Computed values

crystal & symmetry & system & theory & remark & result & experiment \\
\hline
Au1 Ge3 La2 Ni4 & P$\bar{4}$m2 & - & r²SCAN & - & absorption of a small sphere in water (400 to 700 nm) 21 μm²/μm³; absorption of a small sphere in water (700 to 1350 nm) 6.6 μm²/μm³ & - \\
In4 Pd1 Zn1 & P4/mmm & - & r²SCAN & - & bulk modulus 66 GPa & - \\
F$\bar{4}$3m ZnTe(110)/P$\bar{4}$m2 AlInP$_{2}$(001) [zincblende (100)] & - & - & r²SCAN+rVV10 with HSE06 band edges & - & valence offset (film less substrate) 0.264 eV; conduction offset (film less substrate) 0.111 eV & - \\
Ga3 Pd1 Zr3 & C2/m & - & r²SCAN & - & bulk modulus 131 GPa & - \\
NiAuPd3Al & P-6m2 & on the lattice of NiAuPd3In & PBEsol+DMFT & - & largest lasting moment of a d shell in the paramagnet 0.362 μB; largest instantaneous moment of a d shell 1.018 μB & - \\
Cd2 Na1 S1 Sc1 Se3 & Cm & - & r²SCAN & - & lowest optical phonon at the zone centre (negative if imaginary) 47.43 cm⁻¹; mean electronic relative permittivity 5.082; long-wavelength refractive index (mean over directions) 2.254 & - \\
K2 Pu1 S4 Sb1 & P2/m & - & HSE06 & - & calculated least direct gap 2.00 eV & - \\
Al2MoO6 & P42/mnm & - & r²SCAN & without LO-TO splitting & highest zone-center phonon 872 cm-1 & - \\
Co(OH)2 & C2/m & - & r²SCAN+U+rVV10 & - & nearest neighbours (O–H) 0.96 Å; nearest neighbours (Co–O) 2.09 Å & - \\
Cu2 O5 S2 Sc2 Sr3 & I4/mmm & - & HSEsol & - & lattice constant a 4.034 Å; lattice constant c 25.626 Å & a = 4.07, c = 26.02 Å (powder X-ray diffraction) \\
YNbRh2Bi2 & Pmn21 & at 600 K & r²SCAN & - & lattice thermal conductivity (a) 3.1 W/(m K); lattice thermal conductivity (b) 2.5 W/(m K); lattice thermal conductivity (c) 3.1 W/(m K) & - \\
Ga1 Pd1 Pt1 Sc1 & F$\bar{4}$3m & - & r²SCAN & - & volume 16.0 Å³/atom & - \\
Mg3 S2 Se2 Zn1 & Cmm2 & superlattice with a 1 + 1 repeat & PBEsol & - & median energy of the optical transitions 6.111 eV & - \\
Cu6TaVTe8 & P-4m2 & - & PBEsol & - & hole mass (harmonic mean over directions) 0.379 m_e & - \\
Hf2 O6 Ti1 & P4$_{2}$/mnm & at a temperature of 300 K & r²SCAN & - & cubic forces at classical thermal displacements percent of harmonic 14; four phonon percent of heat carrying phonons scattering 12; tunnelling percent of conductivity 8 & - \\
F7 Fe1 Sr2 & P2$_{1}$/c & at a temperature of 300 K & r²SCAN+U & - & median free path (heat carriers) 16 nm; median speed (heat carriers) 2.7 km/s; median lifetime (heat carriers) 4.2 ps & - \\
Sc7 Te14 Y6 (10$\bar{1}$1) surface & R$\bar{3}$ & - & r²SCAN & perhaps lowered by a distortion & surface energy 0.48 J/m2 & - \\
Ga1 S5 Sc1 Sr2 & Cmc2$_{1}$ & at a temperature of 300 K & r²SCAN & - & lattice thermal conductivity (a) 4.5 W/(m K); lattice thermal conductivity (b) 1.4 W/(m K); lattice thermal conductivity (c) 1.8 W/(m K) & - \\
SnSO4 & P-1 & (010) surface, ending in O over O and Sn, from the bulk band edges & r²SCAN+rVV10 & - & surface ionization energy 5.98 eV & - \\
C1 Ge3 Si2 Sn2 & Amm2 & pressurized to 8 GPa & HSE12 & - & volume 19.6 Å³/atom & - \\
Al1 B1 N1 P1 & P3m1 & (0001) plane strained biaxially by -1.5% & vdW-DF3-opt2 & - & volume 11.3 Å³/atom & - \\
Hf3 N6 Nb1 Zr2 & C2/m & - & r²SCAN & - & interband ε2 (0.5 eV) 57; interband ε2 (0.75 eV) 102; interband ε2 (1 eV) 72; interband ε2 (1.25 eV) 38; interband ε2 (1.5 eV) 19; interband ε2 (2 eV) 7.1 & - \\
α-SnS & - & - & OFR2 & - & calculated least direct gap 1.04 eV & smallest direct gap 1.3 eV (orthorhombic, bulk) \\
In2 Pd2 Zn1 & P$\bar{3}$m1 & - & r²SCAN & - & electrons per atom (filled shells, In 5p) 2.2; band centre from the Fermi level (filled shells, In 5p) -3.22 eV & - \\